Calculated properties

Task: estimate the r2SCAN+rVV10 result for PuPbTl2Cl8 in P2/m.
Answer: calculated minimum direct band gap 0.49 eV

Task: estimate the SOGGA result for CdPb6Te7 in I4/mmm (remark: doubtful: it includes the strain energy of another functional's geometry).
Answer: formation energy per atom -0.3 eV/atom

Q: What does TPSS give for FeB in Cmcm (uniaxially strained by +1.5% along [010])?
A: The DOS within ~0.2 eV of EF is 0.686 states/eV per atom, the Fermi-surface average of vF is 3.093 10⁵ m/s, the spin polarization ratio near the Fermi energy is -43.82 % and the largest local magnetic moment (spin contribution) is 1.545 μ_B.
Experiment gives unstrained FeB (Pnma) an ordered moment of 1.1 μB (for Fe, 4 K, magnetisation).

Task: estimate the r2SCAN+rVV10 result for Sr2Ge2Bi in P4/mbm.
Answer: lightness (L*) 79, CIELAB a* (+ red, − green) -4, b* value 2 and CIELAB chroma C* 5

Q: What does r2SCAN+U give for VO2H in Pnma?
A: The largest atom-resolved magnetic moment is 1.53 μ_B, the Js is 0.66 T and the lowest energy among non-FM spin configurations, referenced to FM is 4 meV per magnetic atom.

Q: What does r2SCAN give for Ti5TaRu4 in P4/mmm?
A: The Im ε_inter at ħω = 0.5 eV is 57, the Im ε_inter at ħω = 0.75 eV is 34, the Im ε_inter at ħω = 1 eV is 26, the Im ε_inter at ħω = 1.25 eV is 27, the Im ε_inter at ħω = 1.5 eV is 24 and the Im ε_inter at ħω = 2 eV is 34.

Task: estimate the r2SCAN result for IrBaO4 in P-1.
Answer: magnitude of ms(Ir) with SOC 0.31 μ_B

Q: What does HSE06 give for HfCu2S3 in P2_1/m?
A: The calculated monolayer band gap is 1.51 eV.

Q: What does r2SCAN give for GaRh5Y2B2 in P4/mbm?
A: The ε1 at 633 nm is 5.0 and the imaginary relative permittivity (2nk) at 633 nm is 19.

Task: estimate the r2SCAN result for AgNiBa6 in P-31c.
Answer: electric field gradient Vzz at Ba -6.79 ×10²¹ V/m², ηQ(Ba) 0.34, Ba NQCC (absolute value) 38.7 MHz and max. NQR freq. (Ba) 19.7 MHz

Task: estimate the r2SCAN result for ThNF in R-3m (temperature: 600 K).
Answer: median vg of heat-carrying phonons along the κ_max direction 2.0 km/s and median τ of heat-carrying phonons along the κ_max direction 5.7 ps

Q: What does r2SCAN give for In4Au4Ca3 in Immm?
A: The bulk modulus is 69 GPa.

Q: What does r2SCAN+rVV10 give for Sn2InTe4 in I-42d?
A: The Im ε_inter at ħω = 0.5 eV is 3.5, the Im ε_inter at ħω = 0.75 eV is 2.3, the Im ε_inter at ħω = 1 eV is 4.1, the Im ε_inter at ħω = 1.25 eV is 11, the Im ε_inter at ħω = 1.5 eV is 16 and the Im ε_inter at ħω = 2 eV is 14.

Q: What does r2SCAN give for IrOs3NdSb12 in R-3 (remark: 4f moments left out)?
A: The magnetic moment per atom is 0.0 μ_B/atom.

Q: What does r2SCAN give for Sn2Co2Zr in Pmmn?
A: The rigidity modulus is 59.8 GPa, the Young's modulus is 155 GPa, the Poisson ratio is 0.29, the ρ is 8.38 g/cm³, the modulus of hydrostatic compression is 125 GPa and the AU is 0.31.

Task: estimate the r2SCAN+rVV10 and r2SCAN result for C6H16Cl2N2O3 in P2_1 (remark: signs depend on the cell's orientation).
Answer: piezoelectric constant e14 0.03 C/m2, piezoelectric constant e16 -0.04 C/m2, piezoelectric constant e21 -0.14 C/m2, piezoelectric constant e22 0.06 C/m2, piezoelectric constant e23 0.04 C/m2 and piezoelectric constant e25 0.01 C/m2